Simulation summary

| formula | space group | case | functional | remark | result | lab value |
|---|---|---|---|---|---|---|
| InAl3Sb4 | Pmn21 | - | HSE06+D3 | - | energy of formation -0.16 eV/atom | - |
| monoclinic C₁₀H₁₀Cl₂O₃ | P2₁, No. 4 | - | HSE06 | - | calculated band gap 5.01 eV | - |
| CdCl2-type ferrous chloride | - | - | BLYP | it relaxed far from the starting structure | spin moment of Fe 3.50 μB | ordered moment 4.5 μB (for Fe, neutron diffraction) |
| orthorhombic erbium ruthenium germanide (Er₂Ru₃Ge₅) | Ibam, No. 72 | (010) slab, top layer Ge, then Ru | r2SCAN | - | work function 4.28 eV | - |
| orthorhombic thallium titanium oxide (Tl₂TiO₃) | Pnma, No. 62 | - | HSE06 | - | calculated least direct gap 3.01 eV | - |
| orthorhombic SrAg₂Zn₁₀ intermetallic | Fmmm, No. 69 | - | r2SCAN | - | states at the Fermi level per eV per atom of its element (Sr 4d) 1.24; states at the Fermi level per eV per atom of its element (Ag 4d) 0.061; states at the Fermi level per eV per atom of its element (Zn 3d) 0.007 | - |
| C16 Zr₂Fe | - | - | r2SCAN | - | elastic constant (C11) 123 GPa; elastic constant (C12) 102 GPa; elastic constant (C13) 82.2 GPa; elastic constant (C33) 133 GPa; elastic constant (C44) 17.9 GPa; elastic constant (C66) 23.1 GPa | - |
| monoclinic LiAg(NO₃)₂ | C2/c, No. 15 | - | r2SCAN | - | energy above hull 35 meV/atom; cohesive energy 3.74 eV/atom; density 3.41 g/cm³ | - |
| trigonal strontium chromium niobium oxide (Sr₃Cr₂NbO₉) | P3̄m1, No. 164 | - | r²SCAN+U | has imaginary modes | most imaginary phonon frequency -440 cm-1 | - |
| orthorhombic C₄H₁₂Cl₄N₂Pt | Cmce, No. 64 | - | r²SCAN+rVV10 | - | field gradient Vzz (N) -1.85 ×10²¹ V/m²; field gradient's asymmetry (N) 0.76; quadrupole coupling size (N) 0.913 MHz; highest NQR line (N) 0.857 MHz; field gradient Vzz (C) 3.93 ×10²¹ V/m²; field gradient's asymmetry (C) 0.37 | - |
| InOCl/PtSTe bilayer | - | - | r²SCAN+rVV10 with HSE06 band edges | - | electron barrier from the lower sheet into the upper -0.663 eV | - |
| Cu6AlSn | Pmm2 | - | r2SCAN | - | wavelength (dip in reflectance) 560 nm; reflectance (dip in reflectance) 31 % | - |
| tetragonal Ta₃Nb₄ intermetallic | I4/mmm, No. 139 | (110) slab, 11.6 Å thick film | r2SCAN | - | work function 4.70 eV | - |
| monoclinic Pt₃GeSi₂ | P2₁/m, No. 11 | - | r2SCAN | - | interband ε2 (0.5 eV) 67; interband ε2 (0.75 eV) 40; interband ε2 (1 eV) 28; interband ε2 (1.25 eV) 20; interband ε2 (1.5 eV) 18; interband ε2 (2 eV) 16 | - |
| rhombohedral rubidium ytterbium iodide (Rb₄YbI₆) | R3̄c, No. 167 | - | r²SCAN and r²SCAN+rVV10 | - | electronic permittivity 3.13; ionic permittivity 2.60; refractive index 1.77; birefringence 0.001; reflectance below the gap 0.077; electronic polarisability 48.6 Å³ per formula unit | - |
| PaRu3B | Pm-3m | - | r2SCAN | - | volume 14.6 Å³/atom | - |
| orthorhombic cesium erbium zinc selenide (CsErZnSe₃) | Cmcm, No. 63 | - | r²SCAN+rVV10 | - | quadrupole coupling size (Zn) 10.9 MHz; highest NQR line (Zn) 3.23 MHz | - |
| VFe14Al | Cmmm | (100) surface | r2SCAN | - | surface energy 2.45 J/m2 | - |
| Y2TaRu3 | Cmmm | - | r2SCAN | - | states at Fermi level with spin-orbit coupling 0.28 per eV per atom; cohesive energy with spin-orbit coupling 6.08 eV/atom | - |
| Cs2Cu3SnF12 | P21/c | - | r²SCAN+U | - | sizes of spin moments (with spin-orbit coupling, Cu) 0.80 μB | - |
| V5Rh4Pt | P4/mmm | - | r2SCAN | - | resistivity times mean free path along worst axis 10.7 ×10⁻¹⁶ Ω m² | - |
| D023 hafnium trialuminide | I4/mmm, No. 139 | - | r2SCAN | - | mean Bader charge (Hf) 0.70 e; mean Bader charge (Al) -0.23 e | - |
| trigonal ordered In₆.₅Ga₁.₅Sb₁₁ | P3m1, No. 156 | - | r²SCAN+rVV10 | - | volume 32.9 Å³/atom | - |
| orthorhombic Sc₂S₃ (scandium(III) sulfide) | Fddd, No. 70 | - | LDA | doubtful: it includes the strain energy of another functional's geometry | energy of formation -2.17 eV/atom | formation enthalpy -1171.5 kJ/mol (298 K) |